* BaHo<sub>2</sub>Ni<sub>2</sub>O<sub>7</sub> in C2/m: PBE+U formation energy -2.60 eV/atom
* Mg<sub>3</sub>MnO<sub>4</sub> in R-3m: r2SCAN+U formation energy -2.77 eV/atom
* BaPtIn<sub>2</sub> in Cmcm: r²SCAN formation energy -0.78 eV/atom
* Y<sub>2</sub>RhSi<sub>3</sub> in P6<sub>3</sub>/mmc: r²SCAN formation energy -1.01 eV/atom
* InGa<sub>5</sub>NPBi<sub>4</sub> in Pmm2: GGA-PBEsol formation energy 0.03 eV/atom
* Ba<sub>3</sub>CrSb<sub>2</sub>O<sub>9</sub> in P-3m1: r2SCAN+U formation energy -2.46 eV/atom
* Zn<sub>4</sub>SnO<sub>5</sub> in Pca2<sub>1</sub>: r2SCAN+rVV10 formation energy -1.61 eV/atom
* Tl<sub>2</sub>Tb<sub>2</sub>HfS<sub>6</sub> in C2/m: r2SCAN+rVV10 formation energy -1.74 eV/atom
* D022 VAl3 in I4/mmm: RPBE formation energy -0.28 eV/atom [expt.: formation enthalpy -0.288 eV per atom (at 298 K, by calorimetry)]
* ZnV2Se4 in I41/amd: r²SCAN formation energy -0.92 eV/atom
* BaPbBiTaO<sub>6</sub> in Cm: r2SCAN+rVV10 formation energy -2.39 eV/atom
* LaYIr<sub>2</sub>Zn in Pmmm, 1/1 superlattice: SevenNet-0 (machine-learned potential) formation energy -0.71 eV/atom
* Ca<sub>2</sub>Cu<sub>3</sub>O<sub>4</sub>Br<sub>2</sub> in I4/mmm: r²SCAN formation energy -1.63 eV/atom
* NaYTiNbO<sub>6</sub> in P2<sub>1</sub>: r2SCAN+rVV10 formation energy -3.22 eV/atom
* Cs2CrO4 in Pnma: HSE06+D3 formation energy -1.94 eV/atom [expt.: formation enthalpy -341.57 kcal/mol, or -2.116 eV/atom (298 K)]
* Sr<sub>2</sub>RhZn<sub>3</sub> in Pmm2: r²SCAN formation energy -0.31 eV/atom